1. BiTeSe4 (No. 10): rev-vdW-DF2 V/N 28 Å³ per atom
2. cyanogen (No. 61): PET-OMat-S+D3(BJ) (machine-learned potential) V/N 18 Å³ per atom
3. BeAl2SiN4 (No. 121): HSE06 hybrid DFT V/N 9 Å³ per atom
4. BaInAl (No. 139): r2SCAN meta-GGA V/N 32 Å³ per atom
5. magnesium sulfate (No. 141): r2SCAN meta-GGA V/N 10 Å³ per atom; vs experimental value: MgSO4 (Pnma): volume 11.39 Å³/atom (300 K, diffraction)
6. Sr2Cu2MgO2S2 (No. 139): MACE-MPA-0 (machine-learned potential) V/N 16 Å³ per atom
7. NiCo2S6 (No. 61): r2SCAN meta-GGA V/N 14 Å³ per atom
8. LiZnP (F-43m): HSE06 hybrid DFT V/N 16 Å³ per atom; vs experimental value: volume 16.08 Å³/atom (diffraction)